Computed values

triclinic C$_{28}$H$_{26}$Mn$_{2}$N$_{4}$O$_{10}$ (P$\bar{1}$, #2) by r2SCAN+rVV10 → volume per atom 9.4 Å3/atom
tetragonal InAu$_{2}$Zr$_{3}$ (P4/mmm, #123) by PET-OMAD-S (machine-learned potential) → volume per atom 19.7 Å3/atom
tetragonal Cu$_{2}$Nb$_{3}$ (I4/mmm, #139) by PET-MAD-S 1.6 (machine-learned potential) → volume per atom 15.7 Å3/atom
Eu2Mo3O10(SeO3)2·H2O (P21/m) by r²SCAN → volume per atom 13.5 Å3/atom [experimental value: volume = 13.35 Å³/atom (293 K, diffraction)]
EuCo2Al9 (P6/mmm) by r²SCAN → volume per atom 17.1 Å3/atom [experimental value: volume = 17.40 Å³/atom (293 K, diffraction)]
plattnerite (PbO$_{2}$), +1% biaxial strain in the (110) plane by r²SCAN → volume per atom 14.3 Å3/atom [experimental value: unstrained PbO2 (P42/mnm): volume = 13.87 Å³/atom (diffraction)]
monoclinic TaLaN$_{3}$ (C2/m, #12) by r²SCAN → volume per atom 15.9 Å3/atom
Hf2MoGe2 (P4/mbm) by LDA → volume per atom 16.7 Å3/atom
rhombohedral SnHfN$_{2}$ (R$\bar{3}$m, #166) by r2SCAN+rVV10 → volume per atom 13.9 Å3/atom
monoclinic ordered Pd$_{2}$In$_{0.5}$Ga$_{0.5}$Al$_{2}$ (C2/m, #12), -1% uniaxial strain along [001] by r²SCAN → volume per atom 16.7 Å3/atom
monoclinic AlLi$_{3}$F$_{6}$ (C2/m, #12) by r²SCAN → volume per atom 9.5 Å3/atom
Y2Fe2CSi2 (C2/m) by PET-OMat-S (machine-learned potential) → volume per atom 15.4 Å3/atom
chalcopyrite SnZnSb$_{2}$, -1% uniaxial strain along [110] by HISS → volume per atom 30.9 Å3/atom
orthorhombic ordered SnS$_{0.5}$Te$_{0.5}$ (Pmc2$_{1}$, #26) by GGA-PBEsol → volume per atom 27.9 Å3/atom
monoclinic AlZnNi$_{3}$Y (P2/m, #10) by HSE06 → volume per atom 14.7 Å3/atom
C12H10Mn2N4O10 (P21/c) by r2SCAN+rVV10 → volume per atom 10.0 Å3/atom
BaNd2ZnO5 (I4/mcm) by r2SCAN+D4 → volume per atom 14.6 Å3/atom [experimental value: volume = 14.72 Å³/atom (diffraction)]
orthorhombic PtNbTa$_{2}$S$_{8}$ (Pmm2, #25) by HSE06+D3(BJ) → volume per atom 18.2 Å3/atom
tetragonal Cs$_{2}$GeCl$_{3}$Br (I4mm, #107) by MACE-MPA-0 (machine-learned potential) → volume per atom 37.1 Å3/atom
tetragonal Ni$_{2}$ReTi$_{3}$ (P4/mmm, #123) by HSE06 → volume per atom 13.9 Å3/atom
LaAg13Al12O26 (P-1) by r²SCAN → volume per atom 11.5 Å3/atom
N2H8AtCl (F-43m) by GGA-PBEsol → volume per atom 11.7 Å3/atom
orthorhombic RuAu$_{2}$O$_{6}$ (Ccce, #68) by r²SCAN → volume per atom 13.9 Å3/atom
hexagonal Ga$_{3}$RhNi$_{2}$Ti$_{3}$ (P$\bar{6}$2m, #189) by r²SCAN → volume per atom 14.0 Å3/atom
cubic La$_{4}$SeO$_{3}$ (Pm$\bar{3}$m, #221) by optPBE-vdW → volume per atom 20.8 Å3/atom
triclinic ReB$_{2}$S$_{4}$ (P$\bar{1}$, #2) by r2SCAN+rVV10 → volume per atom 16.0 Å3/atom
TiRh4Zn2Al (P4/mmm) by r²SCAN → volume per atom 13.5 Å3/atom
C4S6 (P21/c), -3% biaxial strain in the (010) plane by r2SCAN+D3(BJ) → volume per atom 18.7 Å3/atom [experimental value: unstrained C4S6 (P21/c): volume = 19.62 Å³/atom (293 K, diffraction)]
orthorhombic Sn$_{2}$CuAuPd$_{4}$ (Pmmm, #47), -3% biaxial strain in the (001) plane by PET-OMat-S (machine-learned potential) → volume per atom 16.3 Å3/atom
trigonal SiGe$_{4}$C (P3m1, #156), at 1.5 GPa by vdW-DF3-opt2 → volume per atom 18.6 Å3/atom
cubic Zn$_{4}$IrGd (F$\bar{4}$3m, #216) by r²SCAN → volume per atom 15.5 Å3/atom
tetragonal GeSiC (I$\bar{4}$m2, #119) by GGA-PBEsol → volume per atom 13.8 Å3/atom